Calculated properties

PtRh4Y5 [No. 123]
functional: r2SCAN
reflectance trough wavelength: 430 nm
R at the reflectance dip: 34 %

Ni5Hf [No. 191]
functional: r2SCAN
D(EF) with spin-orbit interaction: 0.80 per eV per atom
E_coh with spin-orbit coupling: 5.07 eV atom⁻¹

ZrScP [No. 189]
functional: r2SCAN
Re εr at 633 nm wavelength: 0.43
absorptive part ε2 of the complex permittivity for 633 nm light: 33

CdAg2GeTe3Se [No. 8]
functional: r2SCAN with spin–orbit coupling
remark: The undoped crystal's own electrons and holes change the coefficient by 10 μV/K or more up to 10¹⁸ per cm³ at 300 K, up to 10¹⁹ at 600 K and up to 10²⁰ at 900 K, and the second set's often at heavier doping and lower temperature too. Those values, of which some even have their sign reversed, hang on the gap, and on giving electrons and holes the same relaxation time. r2SCAN usually makes a gap too narrow. HSE06 gives these bands a gap of 0.50 eV
zero-doping Seebeck coefficient at room temperature in the third most conductive principal direction: -199 μV K⁻¹
zero-doping Seebeck coefficient at 600 K in the third most conductive principal direction: -190 μV K⁻¹
zero-doping Seebeck coefficient at 900 K in the third most conductive principal direction: -93 μV K⁻¹

PbNiSe2O6 [No. 36]
functional: r2SCAN+U shifted to the HSE06 gap
na(589 nm): 2.10
refractive index for 589 nm light polarised parallel to the b-axis: 2.09
refractive index along the c axis at 589 nm: 1.98

In2Zn3Ge3N8 [No. 35], neutral Ge self-interstitial (Ge(i)), 32-atom cell, chemical potentials of the pure elements
functional: r2SCAN
E_form: 3.97 eV

RhYGe [No. 62], neutral Ge-on-Rh antisite defect (Ge(Rh)), 24-atom cell, chemical potentials of the pure elements
functional: PET-OMAD-S (machine-learned potential)
E_form: 1.20 eV

tI32-BaGe3
functional: r2SCAN
modulus of rigidity: 35.8 GPa
Young's modulus of elasticity: 85.7 GPa
Poisson ratio (ν): 0.20
density: 5.99 g/cm³
bulk modulus −V(∂P/∂V): 46.6 GPa
A^U: 0.07

CuBaSb [No. 109]
functional: r2SCAN+rVV10
Vzz(Ba): -5.71 ×10²¹ V/m²
EFG asymmetry parameter η at the Ba site: 0.57
absolute value of the nuclear quadrupole coupling constant of barium: 32.6 MHz
Ba NQR frequency ν_NQR (highest line): 17.1 MHz
Vzz(Cu): 9.34 ×10²¹ V/m²
EFG asymmetry parameter η at the Cu site: 0.05

Si2HI [P21]
functional: r2SCAN+rVV10
hole effective mass along b: 0.24 m0
mh* along [101]: 1.4 m0
m*h (11° off [10−1]): 2.8 m0

Au2RhSc [No. 139]
functional: r2SCAN
ε2 at 3 eV excluding the intraband (Drude) term: 25
ε2 at 5 eV excluding the intraband (Drude) term: 7.6

Zr7Ba2O16 [No. 148], (0001) slab, terminated by 3 O over 3 Zr, from the bulk band edges
functional: r2SCAN
VBM depth below vacuum: 6.72 eV

InZnAgS3 [No. 8]
functional: vdW-DF3-opt1
electron effective mass: 0.09 m0

ZnSrOSe [No. 19]
functional: r2SCAN
electron DOS mass mde: 0.25 m0
conduction-band effective DOS at room temperature: 3.2e+18 per cm³
energy offset of the second conduction band from the first: 1.55 eV
hole eff. mass: 1.6 m0
hole DOS effective mass: 2.1 m0
effective density of states in the valence band at room temperature: 7.6e+19 per cm³

RuAlO4 [No. 109]
functional: HSE06
calculated energy band gap: 1.48 eV

IrTe2 (iridium ditelluride) [No. 164]
functional: optB86b-vdW
volume: 24.5 Å³ per atom
experimental value: IrTe2 (C2): volume = 23.77 Å³/atom (100 K, diffraction)

Li2Pb2US6 [C2/m]
functional: r2SCAN+rVV10 shifted to the HSE06 gap
static refractive index n(0): 2.63
ε_inf: 6.89
refractive index at 589 nm: 2.92
long-wavelength refractive-index anisotropy: 0.297
birefringence Δn at 589 nm: 0.443
photon energy at which the direct absorption coefficient reaches 1 μm⁻¹: 2.51 eV

MnFe3B2 [Fdd2]
functional: PBEsol+DMFT at 600 K with a fixed double counting, paramagnetic
energy gap from paramagnetic DMFT: 0.0 eV
mass enhancement m*/m from DFT+DMFT: 2.42
Sommerfeld coefficient γ per formula unit from DMFT: 68.5 mJ/(mol K²)
instantaneous on-site magnetic moment m_inst (DMFT): 2.39 Bohr magnetons
local magnetic moment at long times in dynamical mean-field theory: 1.41 Bohr magnetons

PuLi3Se3 [No. 148]
functional: r2SCAN
energy above the hull (EAH): 16 meV atom⁻¹
cohesive energy of the solid: 3.82 eV atom⁻¹
density: 5.16 g/cm³
energy of formation including the spin-orbit interaction: -1.587 eV atom⁻¹

Pt2KS3 [No. 166], substitutional P impurity at the S site (P(S))
functional: r2SCAN with HSE06 band edges
300 K emission peak width (FWHM) for capture of a VBM hole by the -1 charge state: 0.33 eV

F-43m AlSb (111)A/P6322 BaAl2O4 (0001) interface, fit 2
functional: r2SCAN+rVV10 with HSE06 band edges
hole barrier from AlSb into BaAl2O4: 4.41 eV
electron barrier from BaAl2O4 into AlSb: 0.328 eV

SnBa2CsS4Cl [No. 140], 300 K
functional: r2SCAN+rVV10
cubic-to-harmonic force ratio in percent at classical thermal displacements: 21
percentage share of four-phonon interactions in the scattering of heat-conducting phonons: 8
percentage contribution of tunneling to thermal conductivity: 15

GaNaTe2 [No. 115], in the AgGaTe2 lattice
functional: PBEsol
reflectivity at 589 nm: 24.85 %
refractive index at 589 nm: 2.914
extinction coefficient at 589 nm: 0.435
refractive index at 193 nm: 1.602
extinction coefficient at 193 nm: 2.375

FeCuF6 [No. 148], 300 K
functional: r2SCAN+U
median mean free path Λ of thermal energy carriers: 18 nm
v_median of heat-carrying phonons: 3.1 km s⁻¹
median lifetime of heat-carrying phonons: 5.9 ps

ZnMgS2 [No. 115], holes
functional: HSE06 with spin–orbit coupling
largest ratio of power factor to scattering time at room temperature: 20 ×10¹⁰ W/(m K² s)
largest ratio of power factor to scattering time at 600 K: 57 ×10¹⁰ W/(m K² s)
largest ratio of power factor to scattering time at 900 K: 90 ×10¹⁰ W/(m K² s)

GaLi4F7 [No. 216]
functional: r2SCAN with spin–orbit coupling
spin splitting ΔEVB: 0.00 meV
conduction band spin-splitting energy: 0.00 meV

Cs2NaAsBr6 [Fm-3m]
functional: r2SCAN+rVV10
total magnetic moment per atom: 0.00 Bohr magnetons per atom

amorphous Ge15P15Te35Se35 (at.%)
functional: r2SCAN+rVV10
remark: a learned potential made the glass
density: 4.59 g/cm³

Sm2CoS2O14Te2 [No. 2]
functional: r2SCAN+U
one-dimensional rms displacement of Sm atoms at 0 K: 0.033 angstrom
one-dimensional rms displacement of Co atoms at 0 K: 0.041 angstrom
one-dimensional rms displacement of Te atoms at 0 K: 0.035 angstrom
one-dimensional rms displacement of S atoms at 0 K: 0.042 angstrom
one-dimensional rms displacement of O atoms at 0 K: 0.062 angstrom

NiPbNa2Cl6 [No. 146]
functional: r2SCAN+U+rVV10
electron DOS mass mde: 18 m0
conduction-band effective DOS at room temperature: 2e+21 per cm³
CB1–CB2 separation within the CBM spin channel: 0.02 eV
hole eff. mass: 2.4 m0
hole DOS effective mass: 2.1 m0
effective density of states in the valence band at room temperature: 7.9e+19 per cm³

amorphous Al0.68Mg0.32O1.025N0.21
functional: r2SCAN+rVV10
remark: a learned potential made the glass
density: 2.97 g/cm³

La3SbSe2 [No. 164]
functional: r2SCAN+rVV10
5d orbital population per La atom (occupied states): 2.1
4f orbital population per La atom (occupied states): 0.2
occupied La 4f band centre relative to EF: -2.14 eV
5s orbital population per Sb atom (occupied states): 1.5
occupied Sb 5s band centre relative to EF: -9.20 eV
5p orbital population per Sb atom (occupied states): 3.7